{"compound": "AuSrBaN", "space_group": "#63", "system": "at a temperature of 300 K", "method": "r2SCAN+rVV10", "median free path (heat carriers) [nm]": 3.4, "median speed (heat carriers) [km/s]": 1.5, "median lifetime (heat carriers) [ps]": 2.4}
{"compound": "cubic diamond (carbon)", "system": "beryllium-silicon pair (Be_{C}–Si_{C})", "method": "HSE", "remark": "shallow levels aren't counted", "highest stable charge [e]": 0, "lowest stable charge [e]": -2}
{"compound": "HfY4N5", "space_group": "#87", "system": "(110) surface, 5.3 Å thin film", "method": "r2SCAN+SOC", "remark": "doubtful: it includes the strain energy of another functional's geometry", "surface energy [J/m²]": 1.88}
{"compound": "SnGaS2", "space_group": "#140", "method": "r²SCAN", "resistivity times mean free path along worst axis [×10⁻¹⁶ Ω m²]": 45.5}
{"compound": "Al2RhFe", "space_group": "#123", "method": "r²SCAN", "plasma frequency [eV]": 3.20, "rms Fermi velocity [×10⁵ m/s]": 3.53, "resistivity times mean free path [×10⁻¹⁶ Ω m²]": 18.8, "lowest plasma frequency [eV]": 3.15, "highest plasma frequency [eV]": 3.23, "resistivity times mean free path along best axis [×10⁻¹⁶ Ω m²]": 17.4}
{"compound": "Ag3PS4", "space_group": "Pmn21", "lab value": "volume 21.32 Å³/atom (diffraction)", "method": "r2SCAN+rVV10", "volume [Å³ per atom]": 20.9}
{"compound": "In2CuAgTe4", "space_group": "#121", "system": "under biaxial strain of +1% in the (001) plane", "method": "r²SCAN", "energy relative to the unstrained cell [meV/atom]": 0.986, "mean in-plane stress, positive in tension [GPa]": 0.487}
{"compound": "Sc2CaS4", "space_group": "#62", "system": "terbium incorporated on the calcium sublattice, in the growth environment that most promotes this defect", "method": "r2SCAN with HSE06 band edges", "formation energy with Fermi level at valence band top (charge +1) [eV]": -1.85, "formation energy with Fermi level at valence band top (charge 0) [eV]": 0.39}
{"compound": "Ag2NiY8", "space_group": "#12", "method": "r²SCAN", "mean Bader basin volume (Y) [Å³]": 22.2, "mean Bader basin volume (Ni) [Å³]": 39.3, "mean Bader basin volume (Ag) [Å³]": 40.5}
{"compound": "carbon dioxide", "space_group": "#136", "system": "P42/mnm starting geometry", "lab value": "CO2 (Pa-3): volume 14.82 Å³/atom (150 K, diffraction)", "method": "rVV10", "volume [Å³ per atom]": 14.0}
{"compound": "Pt2RuTa", "space_group": "#123", "method": "r²SCAN", "reflectance (450 nm) [%]": 60, "reflectance (550 nm) [%]": 61, "reflectance (633 nm) [%]": 62, "reflectance (650 nm) [%]": 61}
{"compound": "Al4Y2Sr6O15", "space_group": "#5", "system": "positive charge carriers (holes)", "method": "HSE06 + SOC", "remark": "The holes are so heavy that they may hop rather than move in bands, which the calculation assumes", "Seebeck coefficient at 900 K (doping 1e+18 per cm³) [μV/K]": 840, "Seebeck coefficient at 900 K (doping 1e+19 per cm³) [μV/K]": 642, "Seebeck coefficient at 900 K (doping 1e+20 per cm³) [μV/K]": 444, "Seebeck coefficient at 900 K (doping 1e+21 per cm³) [μV/K]": 248}
{"compound": "molybdenum mononitride", "space_group": "#194", "method": "r²SCAN", "interband ε2 (3 eV)": 12, "interband ε2 (5 eV)": 9.4}
{"compound": "In2CaSr2As4", "space_group": "#12", "method": "HSE06 + SOC", "undoped conductivity over relaxation time (600 K) [×10¹⁸ per Ω m s]": 0.0057, "undoped conductivity over relaxation time (900 K) [×10¹⁸ per Ω m s]": 0.11}
{"compound": "C23H18Ag2N12", "space_group": "#1", "method": "r2SCAN+rVV10", "volume [Å³ per atom]": 11.4}
{"compound": "Cmcm Pd3S(001) on I41/amd TiO2(101)", "method": "r2SCAN+rVV10", "remark": "this method failed a lab check: work of separation", "work of separation [J/m²]": 0.78}